{"compound": "wolframite-type ScTaO4", "space_group": "P2/c, no. 13", "system": "under uniaxial strain of -1% in the [010] direction", "method": "r2SCAN meta-GGA", "remark": "without LO-TO splitting", "highest phonon wavenumber at q = 0 (without LO–TO splitting) [cm^-1]": 833}
{"compound": "CdAlAsS", "space_group": "R3m, no. 160", "system": "in the CdGaAsS lattice", "method": "r2SCAN meta-GGA", "remark": "without LO-TO splitting", "highest phonon wavenumber at q = 0 (without LO–TO splitting) [cm^-1]": 411}
{"compound": "Y3FeMg5", "space_group": "P-62m, no. 189", "method": "GGA-PBEsol", "remark": "not the ground state; without LO-TO splitting", "highest phonon wavenumber at q = 0 (without LO–TO splitting) [cm^-1]": 259}
{"compound": "Li2SiSe3", "space_group": "Cc, no. 9", "method": "GGA-PBEsol", "remark": "without LO-TO splitting", "highest phonon wavenumber at q = 0 (without LO–TO splitting) [cm^-1]": 472}
{"compound": "RbFeF4", "space_group": "P4/mmm, no. 123", "method": "r2SCAN+U", "remark": "has imaginary modes; without LO-TO splitting", "highest phonon wavenumber at q = 0 (without LO–TO splitting) [cm^-1]": 521}
{"compound": "UFe3B2", "space_group": "P6/mmm, no. 191", "method": "r2SCAN meta-GGA", "remark": "without LO-TO splitting", "highest phonon wavenumber at q = 0 (without LO–TO splitting) [cm^-1]": 614}
{"compound": "Ba4Co", "space_group": "Pm-3m, no. 221", "method": "HISS", "remark": "without LO-TO splitting", "highest phonon wavenumber at q = 0 (without LO–TO splitting) [cm^-1]": 100}
{"compound": "La3SnO", "space_group": "Pm-3m, no. 221", "method": "GGA-PBEsol", "remark": "without LO-TO splitting", "highest phonon wavenumber at q = 0 (without LO–TO splitting) [cm^-1]": 363}
{"compound": "pyrochlore Mn2In2O7", "method": "r2SCAN+U", "remark": "without LO-TO splitting", "highest phonon wavenumber at q = 0 (without LO–TO splitting) [cm^-1]": 751}
{"compound": "LaNbO4", "space_group": "P2/c, no. 13", "experiment": "LaNbO4 (monoclinic fergusonite, C2/c): highest zone-centre phonon 803.4 cm⁻¹ (powder, 300 K, Raman spectroscopy)", "method": "r2SCAN meta-GGA", "remark": "without LO-TO splitting", "highest phonon wavenumber at q = 0 (without LO–TO splitting) [cm^-1]": 788}
{"compound": "NpPd3", "space_group": "P63/mmc", "method": "GGA-PBEsol", "remark": "without LO-TO splitting", "highest phonon wavenumber at q = 0 (without LO–TO splitting) [cm^-1]": 187}
{"compound": "Ba8Sb4OF2", "space_group": "I4/mmm, no. 139", "method": "r2SCAN+rVV10", "remark": "has imaginary modes; without LO-TO splitting", "highest phonon wavenumber at q = 0 (without LO–TO splitting) [cm^-1]": 277}
{"compound": "Ruddlesden-Popper Sr2HfO4", "space_group": "I4/mmm, no. 139", "method": "r2SCAN meta-GGA", "remark": "without LO-TO splitting", "highest phonon wavenumber at q = 0 (without LO–TO splitting) [cm^-1]": 615}
{"compound": "trigonal Ge2Sb2Te5", "experiment": "Ge2Sb2Te5 (alloy, P-3m1): highest zone-centre phonon 173.4 cm⁻¹ (Raman scattering at 633 nm)", "method": "r2SCAN+rVV10", "remark": "has imaginary modes; without LO-TO splitting", "highest phonon wavenumber at q = 0 (without LO–TO splitting) [cm^-1]": 173}
{"compound": "Ba4HgPb2", "space_group": "R-3m, no. 166", "method": "GGA-PBEsol", "remark": "without LO-TO splitting", "highest phonon wavenumber at q = 0 (without LO–TO splitting) [cm^-1]": 81}
{"compound": "MgCdTe2", "space_group": "P3m1, no. 156", "method": "r2SCAN+rVV10", "remark": "without LO-TO splitting", "highest phonon wavenumber at q = 0 (without LO–TO splitting) [cm^-1]": 250}
{"compound": "NiIrTeO6", "space_group": "P-31c", "method": "r2SCAN+U", "remark": "without LO-TO splitting", "highest phonon wavenumber at q = 0 (without LO–TO splitting) [cm^-1]": 684}
{"compound": "perovskite NaSbO3", "method": "r2SCAN meta-GGA", "remark": "without LO-TO splitting", "highest phonon wavenumber at q = 0 (without LO–TO splitting) [cm^-1]": 819}
{"compound": "orthorhombic NiGe", "system": "(010) in-plane biaxial strain of +1.6%", "method": "GGA-PBEsol", "remark": "without LO-TO splitting", "highest phonon wavenumber at q = 0 (without LO–TO splitting) [cm^-1]": 273}
{"compound": "PbSi7C2Ge6", "space_group": "Imm2", "method": "r2SCAN meta-GGA", "remark": "without LO-TO splitting", "highest phonon wavenumber at q = 0 (without LO–TO splitting) [cm^-1]": 631}
{"compound": "Ag2Pd(SO4)2", "space_group": "P-1, no. 2", "method": "r2SCAN meta-GGA", "remark": "without LO-TO splitting", "highest phonon wavenumber at q = 0 (without LO–TO splitting) [cm^-1]": 1191}
{"compound": "AgZr3C2", "space_group": "P63/mmc, no. 194", "method": "PET-OMat-S (machine-learned potential)", "remark": "without LO-TO splitting", "highest phonon wavenumber at q = 0 (without LO–TO splitting) [cm^-1]": 563}
{"compound": "1T-TaSe2", "system": "under uniaxial strain of -2% in the [1-100] direction", "method": "r2SCAN+D3(BJ)", "remark": "without LO-TO splitting", "highest phonon wavenumber at q = 0 (without LO–TO splitting) [cm^-1]": 273}
{"compound": "SrTm2O4", "space_group": "Pnma, no. 62", "method": "r2SCAN meta-GGA", "remark": "without LO-TO splitting", "highest phonon wavenumber at q = 0 (without LO–TO splitting) [cm^-1]": 625}
{"compound": "LaPtGe3", "space_group": "I4mm, no. 107", "method": "r2SCAN meta-GGA", "remark": "without LO-TO splitting", "highest phonon wavenumber at q = 0 (without LO–TO splitting) [cm^-1]": 232}
{"compound": "chalcopyrite CuAlS2", "system": "(110) in-plane biaxial strain of +3%, no out-of-plane cell relaxation", "experiment": "unstrained CuAlS2 (I-42d): highest zone-centre phonon 446 cm⁻¹ (single crystal, 300 K, Raman scattering)", "method": "HISS", "remark": "without LO-TO splitting", "highest phonon wavenumber at q = 0 (without LO–TO splitting) [cm^-1]": 423}
{"compound": "pyrochlore La2Ti2O7", "method": "r2SCAN meta-GGA", "remark": "has imaginary modes; without LO-TO splitting", "highest phonon wavenumber at q = 0 (without LO–TO splitting) [cm^-1]": 716}
{"compound": "NaRhS2", "space_group": "P-3m1, no. 164", "method": "PET-OMat-S (machine-learned potential)", "remark": "without LO-TO splitting", "highest phonon wavenumber at q = 0 (without LO–TO splitting) [cm^-1]": 317}
{"compound": "V2Ga", "space_group": "I4/mmm", "method": "HSEsol", "remark": "without LO-TO splitting", "highest phonon wavenumber at q = 0 (without LO–TO splitting) [cm^-1]": 311}
{"compound": "scheelite-type BaWO4", "space_group": "I41/a", "experiment": "highest zone-centre phonon 926 cm⁻¹ (scheelite, single crystal, 300 K, Raman scattering)", "method": "revPBE", "remark": "without LO-TO splitting", "highest phonon wavenumber at q = 0 (without LO–TO splitting) [cm^-1]": 897}
{"compound": "wolframite-type InVO4", "space_group": "P2/c, no. 13", "system": "(001) in-plane biaxial strain of -3%", "experiment": "unstrained InVO4 (Cmcm): highest zone-centre phonon 918 cm⁻¹ (Raman)", "method": "GGA-PBEsol", "remark": "without LO-TO splitting", "highest phonon wavenumber at q = 0 (without LO–TO splitting) [cm^-1]": 844}
{"compound": "KSbSeS", "space_group": "P-1, no. 2", "method": "r2SCAN+rVV10", "remark": "without LO-TO splitting", "highest phonon wavenumber at q = 0 (without LO–TO splitting) [cm^-1]": 319}